| compound | cell volume V [Å³], measured |
|---|---|
| ZnS (6H, P63mc, 12 atoms per cell) | 237 |
| Y2Zn17 (R-3m, hexagonal axes, Z = 3, single crystal, single-crystal diffraction) | 916 |